First-principles data

We ran r2SCAN on In₄Cu₂Ca (Pnma) and found that its hull distance is 31 meV/atom, its atomization energy per atom is 3.04 eV per atom, its density of states at the Fermi level is 0.31 per eV per atom, its γ_band is 5.11 mJ/(mol K²) and its density is 7.07 g cm⁻³.
When AlPtIrMg (F4̄3m) is calculated with r2SCAN, the hull distance is 102 meV/atom, the atomization energy per atom is 5.40 eV per atom, the density of states at the Fermi level is 0.34 per eV per atom, the γ_band is 3.20 mJ/(mol K²), the density is 12.8 g cm⁻³ and the formation enthalpy with spin-orbit coupling is -0.845 eV per atom.
We ran r2SCAN on CrFe5Al6 (Cmmm) and found that its hull distance is 35 meV/atom, its atomization energy per atom is 4.24 eV per atom, its density of states at the Fermi level is 0.50 per eV per atom, its γ_band is 14.2 mJ/(mol K²) and its density is 5.24 g cm⁻³.
We ran r2SCAN on NbVWMo (F-43m) and found that its hull distance is 58 meV/atom, its atomization energy per atom is 6.23 eV per atom, its density of states at the Fermi level is 0.72 per eV per atom, its γ_band is 6.84 mJ/(mol K²), its density is 11.25 g cm⁻³ and its formation enthalpy with spin-orbit coupling is -0.045 eV per atom.
We ran r2SCAN on Pd5InAl2 (I4/mmm) and found that its hull distance is 2 meV/atom, its atomization energy per atom is 4.52 eV per atom, its density of states at the Fermi level is 0.36 per eV per atom, its γ_band is 6.72 mJ/(mol K²) and its density is 9.65 g cm⁻³.
When Al₄Ag₄Sr₃ (I4̄3m) is calculated with r2SCAN, the hull distance is 23 meV/atom, the atomization energy per atom is 3.11 eV per atom, the density of states at the Fermi level is 0.89 per eV per atom, the γ_band is 23.1 mJ/(mol K²) and the density is 4.99 g cm⁻³.
When GaAuTe₂ (Ibam) is calculated with r2SCAN+rVV10, the hull distance is 3 meV/atom, the atomization energy per atom is 3.22 eV per atom, the density of states at the Fermi level is 0.006 per eV per atom, the γ_band is 0.056 mJ/(mol K²), the density is 7.56 g cm⁻³ and the formation enthalpy with spin-orbit coupling is -0.235 eV per atom.
When La12Co6Sb (Im-3) is calculated with r2SCAN, the hull distance is 75 meV/atom, the atomization energy per atom is 4.26 eV per atom, the density of states at the Fermi level is 0.65 per eV per atom, the γ_band is 29.3 mJ/(mol K²), the density is 6.70 g cm⁻³ and the formation enthalpy with spin-orbit coupling is -0.152 eV per atom.
When Mg6Rh5Bi (Immm) is calculated with r2SCAN, the hull distance is 42 meV/atom, the atomization energy per atom is 3.73 eV per atom, the density of states at the Fermi level is 0.30 per eV per atom, the γ_band is 8.5 mJ/(mol K²), the density is 7.51 g cm⁻³ and the formation enthalpy with spin-orbit coupling is -0.405 eV per atom.
When VAg₂BaS₄ (I222) is calculated with r2SCAN, the hull distance is 26 meV/atom, the atomization energy per atom is 4.10 eV per atom, the density of states at the Fermi level is 0.20 per eV per atom, the γ_band is 3.68 mJ/(mol K²) and the density is 4.68 g cm⁻³.
We ran r2SCAN on Pd₄Te (Fdd2) and found that its hull distance is 49 meV/atom, its atomization energy per atom is 3.92 eV per atom, its density of states at the Fermi level is 0.65 per eV per atom, its γ_band is 7.65 mJ/(mol K²), its density is 11.09 g cm⁻³ and its formation enthalpy with spin-orbit coupling is -0.176 eV per atom. Measurements on Pd4Te (primitive cubic) find a density of 11.4 g/cm³ (pycnometry).
We ran r2SCAN on Y2TiRh5B2 (P4/mbm) and found that its hull distance is 30 meV/atom, its atomization energy per atom is 6.10 eV per atom, its density of states at the Fermi level is 0.26 per eV per atom, its γ_band is 6.2 mJ/(mol K²) and its density is 8.78 g cm⁻³.
We ran r2SCAN on NiCo₅ (Cm) and found that its hull distance is 27 meV/atom, its atomization energy per atom is 4.70 eV per atom, its density of states at the Fermi level is 0.78 per eV per atom, its γ_band is 11.04 mJ/(mol K²) and its density is 9.20 g cm⁻³.
When La₂C (Cmce) is calculated with r2SCAN+rVV10, the hull distance is 0.0 meV/atom, the atomization energy per atom is 5.61 eV per atom, the density of states at the Fermi level is 0.60 per eV per atom, the γ_band is 4.20 mJ/(mol K²) and the density is 5.83 g cm⁻³.
We ran r2SCAN on CuTi₄Ge₃ (I4/mcm) and found that its hull distance is 60 meV/atom, its atomization energy per atom is 4.87 eV per atom, its density of states at the Fermi level is 0.71 per eV per atom, its γ_band is 13.28 mJ/(mol K²) and its density is 6.44 g cm⁻³.
When ReTlCl₆ (R3̄) is calculated with r2SCAN+rVV10, the hull distance is 9 meV/atom, the atomization energy per atom is 3.27 eV per atom, the density of states at the Fermi level is 0.58 per eV per atom, the γ_band is 10.88 mJ/(mol K²), the density is 5.06 g cm⁻³ and the formation enthalpy with spin-orbit coupling is -0.969 eV per atom.
We ran r2SCAN on Zn₄Y₃Ca (P4/mmm) and found that its hull distance is 10 meV/atom, its atomization energy per atom is 2.89 eV per atom, its density of states at the Fermi level is 0.58 per eV per atom, its γ_band is 10.88 mJ/(mol K²) and its density is 5.14 g cm⁻³.
When ZnCuCoTi (F4̄3m) is calculated with r2SCAN, the hull distance is 49 meV/atom, the atomization energy per atom is 3.90 eV per atom, the density of states at the Fermi level is 0.48 per eV per atom, the γ_band is 4.56 mJ/(mol K²) and the density is 7.61 g cm⁻³.
When ScNpS3 (Cmcm) is calculated with r2SCAN, the hull distance is 0.0 meV/atom, the atomization energy per atom is 5.65 eV per atom, the density of states at the Fermi level is 0.05 per eV per atom, the γ_band is 0.55 mJ/(mol K²), the density is 5.87 g cm⁻³ and the formation enthalpy with spin-orbit coupling is -2.117 eV per atom.
When CaYAuSn (F-43m) is calculated with r2SCAN, the hull distance is 69 meV/atom, the atomization energy per atom is 4.04 eV per atom, the density of states at the Fermi level is 0.31 per eV per atom, the γ_band is 2.88 mJ/(mol K²), the density is 7.27 g cm⁻³ and the formation enthalpy with spin-orbit coupling is -0.818 eV per atom.
We ran r2SCAN on Al₈Ir₄Ti₃ (Fm3̄m) and found that its hull distance is 0.0 meV/atom, its atomization energy per atom is 5.65 eV per atom, its density of states at the Fermi level is 0.33 per eV per atom, its γ_band is 11.6 mJ/(mol K²), its density is 8.41 g cm⁻³ and its formation enthalpy with spin-orbit coupling is -0.896 eV per atom.
We ran r2SCAN on Ga₄Cu₂PdY (R3̄m) and found that its hull distance is 103 meV/atom, its atomization energy per atom is 3.84 eV per atom, its density of states at the Fermi level is 0.33 per eV per atom, its γ_band is 6.32 mJ/(mol K²) and its density is 7.62 g cm⁻³.
We ran r2SCAN on Ir₅TaSc₄ (P4/mmm) and found that its hull distance is 69 meV/atom, its atomization energy per atom is 6.93 eV per atom, its density of states at the Fermi level is 0.50 per eV per atom, its γ_band is 11.9 mJ/(mol K²), its density is 13.23 g cm⁻³ and its formation enthalpy with spin-orbit coupling is -0.946 eV per atom.
We ran r2SCAN on Au4In2SnBi (Fmmm) and found that its hull distance is 65 meV/atom, its atomization energy per atom is 3.12 eV per atom, its density of states at the Fermi level is 0.38 per eV per atom, its γ_band is 7.28 mJ/(mol K²), its density is 11.82 g cm⁻³ and its formation enthalpy with spin-orbit coupling is -0.101 eV per atom.
We ran r2SCAN on Zn₃CuLa₄ (P4/mmm) and found that its hull distance is 14 meV/atom, its atomization energy per atom is 3.28 eV per atom, its density of states at the Fermi level is 0.96 per eV per atom, its γ_band is 18.08 mJ/(mol K²) and its density is 6.53 g cm⁻³.
When Pd₂NiCa₂ (Immm) is calculated with r2SCAN, the hull distance is 40 meV/atom, the atomization energy per atom is 3.90 eV per atom, the density of states at the Fermi level is 0.37 per eV per atom, the γ_band is 4.40 mJ/(mol K²) and the density is 5.83 g cm⁻³.
We ran r2SCAN on ZrTiGa (P63/mmc) and found that its hull distance is 70 meV/atom, its atomization energy per atom is 4.87 eV per atom, its density of states at the Fermi level is 0.85 per eV per atom, its γ_band is 6.03 mJ/(mol K²) and its density is 6.44 g cm⁻³.
When L12 Ga₃Sc is calculated with r2SCAN, the hull distance is 0.0 meV/atom, the atomization energy per atom is 3.65 eV per atom, the density of states at the Fermi level is 0.43 per eV per atom, the γ_band is 4.08 mJ/(mol K²) and the density is 6.25 g cm⁻³. In experiments on it, the Sommerfeld coefficient is 7.04 mJ/(mol K²) (below 8 K, from the heat capacity, on a single crystal).
We ran r2SCAN on ZnV₄GeN₂ (P6̄m2) and found that its hull distance is 83 meV/atom, its atomization energy per atom is 4.97 eV per atom, its density of states at the Fermi level is 0.45 per eV per atom, its γ_band is 8.56 mJ/(mol K²) and its density is 6.52 g cm⁻³.
When W₂Nb₅Ta₅ (C2/m) is calculated with r2SCAN, the hull distance is 8 meV/atom, the atomization energy per atom is 7.36 eV per atom, the density of states at the Fermi level is 1.07 per eV per atom, the γ_band is 30.4 mJ/(mol K²), the density is 13.65 g cm⁻³ and the formation enthalpy with spin-orbit coupling is -0.031 eV per atom.
When TlMgBa (P4/nmm) is calculated with r2SCAN, the hull distance is 0.0 meV/atom, the atomization energy per atom is 2.35 eV per atom, the density of states at the Fermi level is 0.65 per eV per atom, the γ_band is 4.59 mJ/(mol K²), the density is 5.92 g cm⁻³ and the formation enthalpy with spin-orbit coupling is -0.459 eV per atom.
We ran r2SCAN on In₆NiY (P4/mmm) and found that its hull distance is 134 meV/atom, its atomization energy per atom is 3.10 eV per atom, its density of states at the Fermi level is 0.35 per eV per atom, its γ_band is 6.64 mJ/(mol K²) and its density is 7.35 g cm⁻³.